Computed values

- Ce3Pt3Sb4 (I-43d): r²SCAN mean atomic volume 23.8 Å3/atom
- barium ruthenium chloride (BaRuCl6) (R-3m): r²SCAN+rVV10 mean atomic volume 25.0 Å3/atom
- beta-O2Pb (P42/mnm), under 3 GPa pressure: GGA-PBEsol mean atomic volume 13.9 Å3/atom; vs expt.: O2Pb (P42/mnm) at ambient pressure: volume = 13.87 Å³/atom (diffraction)
- Y2MgPd2 intermetallic (P4/mbm): GGA-PBEsol mean atomic volume 21.6 Å3/atom
- beta′-AlNi2Ti: r²SCAN mean atomic volume 12.5 Å3/atom
- BeSbBr4 (P-42c): r²SCAN+rVV10 mean atomic volume 29.2 Å3/atom
- lithium mercury nitride (LiHgN) (F-43m): GGA-PBEsol mean atomic volume 13.3 Å3/atom
- wolframite-type MgWO4 (P2/c): GGA-PBEsol mean atomic volume 11.0 Å3/atom; vs expt.: volume = 10.98 Å³/atom (diffraction)
- IrMo2Nb2PtW2 (P1), 2/2 superlattice: r²SCAN mean atomic volume 16.0 Å3/atom
- AlBaGeH (P3m1), under 2 GPa pressure: PBE+D3(BJ) mean atomic volume 20.1 Å3/atom; vs expt.: AlBaGeH (P3m1) at ambient pressure: volume = 21.32 Å³/atom (300 K, diffraction)
- Li3Al2 (R-3m): PET-OMAD-S (machine-learned potential) mean atomic volume 15.9 Å3/atom
- ordered Ge0.125Si0.875 (P-43m): GGA-PBEsol mean atomic volume 20.4 Å3/atom